Computed values

| Compound | Symmetry | Case | measured | Method | Remark | Result |
|---|---|---|---|---|---|---|
| tetragonal ordered TaGe$_{0.5}$Si$_{1.5}$ | P4mm | - | - | DFT (PBEsol) | - | formation energy -0.44 eV/atom |
| orthorhombic Ca$_{3}$AlAs$_{3}$ | Pnma | positive charge carriers (holes) | - | r²SCAN + spin-orbit coupling | The undoped crystal's own electrons and holes change the coefficient by 10 μV/K or more up to 10¹⁸ per cm³ at 900 K, and the second set's often at heavier doping and lower temperature too. Those values hang on the gap, and on giving electrons and holes the same relaxation time. r2SCAN usually makes a gap too narrow. HSE06 gives these bands a gap of 1.26 eV | highest power factor over relaxation time (with a coefficient of at least 100 microvolt per K, 300 K) 3.8 ×10¹⁰ W/(m K² s) |
| B2 PdIn | - | - | formation enthalpy -122.8 kJ/mol, or -0.6364 eV/atom (powder, 320 K, liquid-tin solution calorimetry) | revTPSS | - | formation energy -0.57 eV/atom |
| monoclinic K$_{2}$ZrGe$_{2}$O$_{7}$ | C2/c | - | - | DFT (r2SCAN) | - | energy above hull 0.0 meV/atom; cohesive energy 5.35 eV/atom; density 4.08 g/cm³ |
| YHf6Ru4Al | P4/mmm | - | - | DFT (r2SCAN) | - | density 11.68 g/cm³; energy above competing phases 122 meV/atom; cohesive energy 6.46 eV/atom; states at Fermi level 0.42 per eV per atom |
| trigonal Sr$_{5}$Ta$_{4}$O$_{15}$ | P-3c1 | - | - | DFT (r2SCAN) | - | mean longitudinal polar phonon 65 meV |
| SrSiO3 | R-3c | - | - | DFT (r2SCAN) | - | electron effective mass 0.48 m_e |
| hexagonal Sr(SH)Br | P6$_{3}$mc | - | - | an optimally tuned hybrid (PBE-based) | - | tuned share of exact exchange at short range 46.4 %; spread of the Wannier function that it's tuned on 1.96 Å² |
| LaMnRuO6 | P312 | - | - | hybrid DFT (HSE06) | - | calculated least direct gap 2.68 eV |
| monoclinic V$_{3}$CoIr$_{6}$ | P2$_{1}$/m | - | - | DFT (r2SCAN) | - | electrons per atom (filled shells, V 3d) 3.9; band centre from the Fermi level (filled shells, V 3d) -2.35 eV; electrons per atom (filled shells, Co 3d) 7.7; band centre from the Fermi level (filled shells, Co 3d) -2.64 eV; electrons per atom (filled shells, Ir 5d) 7.9; band centre from the Fermi level (filled shells, Ir 5d) -3.74 eV |
| orthorhombic MgAg$_{6}$In | Amm2 | - | - | DFT (r2SCAN) | - | nearest neighbours (Ag–Ag) 2.87 Å; nearest neighbours (Ag–In) 2.90 Å; nearest neighbours (Mg–Ag) 2.90 Å |
| MgCd2HgTe4 | P-42m | at 3 GPa | - | hybrid DFT (HSE06) | - | volume 32.7 Å³/atom |
| CaPdPt2B | P4/mmm | - | - | DFT (r2SCAN) | - | field gradient Vzz (Ca) -1.56 ×10²¹ V/m²; field gradient's asymmetry (Ca) 0.00; quadrupole coupling size (Ca) 1.54 MHz; highest NQR line (Ca) 0.331 MHz; field gradient Vzz (Pd) -7.26 ×10²¹ V/m²; field gradient's asymmetry (Pd) 0.00 |
| Ta5Pt | Cmmm | - | - | EAM (force field) | - | shear modulus (Hill average) 61.26 GPa; Young's modulus (Hill average) 165.9 GPa; Poisson's ratio (Hill average) 0.354; longitudinal speed of sound in a polycrystal 3.985 km/s; transverse speed of sound in a polycrystal 1.896 km/s; elastic Debye temperature 242.9 K |
| NaCl-type YAs | - | - | - | DFT (r2SCAN) | - | vibrational free energy (50 K) 28 meV/atom; vibrational free energy (100 K) 24 meV/atom; vibrational free energy (200 K) 5 meV/atom; vibrational free energy (298 K) -25 meV/atom; vibrational free energy (600 K) -162 meV/atom; vibrational free energy (1000 K) -404 meV/atom |
| monoclinic C$_{3}$H$_{5}$AgOS$_{2}$ | P2$_{1}$/c | - | - | r²SCAN+rVV10 | - | mean phonon frequency (Ag) 77 cm-1; mean phonon frequency (H) 1663 cm-1; mean phonon frequency (C) 770 cm-1; mean phonon frequency (O) 555 cm-1; mean phonon frequency (S) 268 cm-1 |